Calculated properties

scheelite-type MoBaO4 [No. 88], Mn-for-Mo substitution, 1 out of 4 | DFT (r2SCAN) | calculated largest gap near EF: 1.586 eV | calculated electronic gap between occupied and empty levels: 0.303 eV; vs measured: undoped MoBaO4 (scheelite, I41/a): optical gap 4.3 eV (powder, solid-state synthesis at 900 C, crystallite size 154 nm, UV-Vis absorption)
tetragonal ordered In0.25Ga0.5Al0.25P [No. 82] | DD-r2SCANH | calculated largest gap near EF: 2.477 eV | calculated electronic gap between occupied and empty levels: 2.477 eV
Co3Si7 [Im-3m], In substituting for Si (4-fold site), 1 in 28 | hybrid DFT (HSE06) | calculated largest gap near EF: 0.363 eV | calculated electronic gap between occupied and empty levels: 0.000 eV
ilmenite-type SnCaO3, Pd-for-Sn substitution, 1 out of 8 | hybrid DFT (HSE06) | calculated largest gap near EF: 4.127 eV | calculated electronic gap between occupied and empty levels: 4.127 eV; vs measured: undoped SnCaO3 (R-3): band gap 4.4 eV (powder, optical absorption)